HSE run on LiBa₂As₂ (C2/m) finished: theoretical minimum direct energy gap = 1.21 eV, theoretical Eg (with SOC) = 1.18 eV
HSE run on RaBa₃N₂F₂ (Cm) finished: theoretical minimum direct energy gap = 1.89 eV
HLE17 run on Ag₅IO₆ (silver orthoperiodate) (R3̄c), r²SCAN-relaxed geometry finished: theoretical minimum direct energy gap = 0.54 eV; vs expt.: band gap 1.4 eV (optical)
r2SCAN+rVV10 run on Tl₃Cd₂PaSe₆ (C2/m) finished: theoretical minimum direct energy gap = 1.42 eV, theoretical Eg (with SOC) = 1.22 eV
HSE run on LaGdCuTiO₆ (P2₁) finished: theoretical minimum direct energy gap = 3.40 eV, density = 6.92 g/cm³, energy relative to competing phases = 49 meV atom⁻¹
HSE run on RbScO₂ (P6₃/mmc) finished: theoretical minimum direct energy gap = 5.57 eV, theoretical Eg (with SOC) = 5.08 eV
GW (G₀W₀@r2SCAN) run on Ca₄SbPO (I4mm) finished: theoretical minimum direct energy gap = 2.67 eV, QP renormalization factor Z_VBM = 0.77, quasi-particle pole strength at the conduction band bottom = 0.78, theoretical Eg (with SOC) = 2.35 eV, theoretical direct band gap with SOC = 2.53 eV
HSE run on SrO (strontium oxide) (P6₃/mmc) finished: theoretical minimum direct energy gap = 4.53 eV, theoretical Eg (with SOC) = 4.53 eV; vs expt.: SrO (Fm-3m): smallest direct gap 5.79 eV (at X, at an unstated temperature, by optical measurements, on a single crystal); SrO (phase not stated): band gap 5.7 eV (indirect, approximate)
HSE run on InPS₄ (P4̄2c) finished: theoretical minimum direct energy gap = 3.40 eV, theoretical Eg (with SOC) = 3.26 eV; vs expt.: InPS4 (I-4): band gap 3.44 eV
r2SCAN+rVV10 run on RbTl(SeH)₂ (I4/m) finished: theoretical minimum direct energy gap = 1.97 eV, theoretical Eg (with SOC) = 1.71 eV
HSE run on Li2SnGeCl6 (R3) finished: theoretical minimum direct energy gap = 4.81 eV, theoretical Eg (with SOC) = 4.73 eV, theoretical direct band gap with SOC = 4.78 eV
HSE run on BaAl₂Sb₂O₇ (R32) finished: theoretical minimum direct energy gap = 4.75 eV, theoretical Eg (with SOC) = 4.43 eV, theoretical direct band gap with SOC = 4.73 eV
HSE run on MnP2O7 (P63/m) finished: theoretical minimum direct energy gap = 3.80 eV
HSE run on C₁₄H₁₈Cl₂CrN₂ (P1̄) finished: theoretical minimum direct energy gap = 3.99 eV
HSE run on Nb4Ir5Sb5 (I-4) finished: theoretical minimum direct energy gap = 1.79 eV, theoretical Eg (with SOC) = 1.29 eV, theoretical direct band gap with SOC = 1.67 eV
HSE run on orthorhombic cesium lead bromide (Pnma) finished: theoretical minimum direct energy gap = 2.64 eV, theoretical Eg (with SOC) = 1.50 eV, theoretical direct band gap with SOC = 1.50 eV
HSE run on YCuW₂O₈ (P1̄) finished: theoretical minimum direct energy gap = 2.58 eV, theoretical Eg (with SOC) = 2.35 eV, theoretical direct band gap with SOC = 2.55 eV
HSE run on Ni₂RhI₆ (C2/m) finished: theoretical minimum direct energy gap = 0.92 eV
r²SCAN run on gamma-indium monoselenide finished: theoretical minimum direct energy gap = 0.92 eV; vs expt.: smallest direct gap 1.35 eV (rhombohedral)
HSE run on RaCaAs₂ (P6̄m2) finished: theoretical minimum direct energy gap = 0.77 eV, theoretical Eg (with SOC) = 0.24 eV, theoretical direct band gap with SOC = 0.70 eV
HSE run on Mn2GeO4 (Pnma) finished: theoretical minimum direct energy gap = 2.86 eV, theoretical Eg (with SOC) = 2.84 eV
HSE run on Ba(BrO₃)₂ (barium bromate) (C2/c) finished: theoretical minimum direct energy gap = 6.02 eV, theoretical Eg (with SOC) = 5.99 eV
r²SCAN run on Cu2Ta4O11 (Ama2) finished: theoretical minimum direct energy gap = 1.48 eV
HSE run on CuAu₃Te₂ (R3̄m) finished: theoretical minimum direct energy gap = 1.75 eV, theoretical Eg (with SOC) = 1.26 eV, theoretical direct band gap with SOC = 1.46 eV
r²SCAN run on Ca₂HgAsP (Cmc2₁) finished: theoretical minimum direct energy gap = 0.74 eV
HSE run on KSc21Te32 (P2/m) finished: theoretical minimum direct energy gap = 0.72 eV
HSE run on Rb₂ThBr₄F₂ (C2/m) finished: theoretical minimum direct energy gap = 5.33 eV, theoretical Eg (with SOC) = 5.08 eV, theoretical direct band gap with SOC = 5.29 eV
r2SCAN+U+rVV10 run on CsSrCo₂Br₈ (P1̄) finished: theoretical minimum direct energy gap = 0.39 eV
r²SCAN run on Ho2SiO5 (P21/c) (remark: 4f levels left out) finished: theoretical minimum direct energy gap = 5.61 eV
HSE run on SmYO2Br2 (P4mm) (remark: 4f levels left out) finished: theoretical minimum direct energy gap = 5.56 eV
HSE run on RuIrF₆ (P312) finished: theoretical minimum direct energy gap = 2.46 eV
r2SCAN+rVV10 run on Rb₂Pt₃Se₄ (Fmmm) finished: theoretical minimum direct energy gap = 1.32 eV, theoretical Eg (with SOC) = 1.15 eV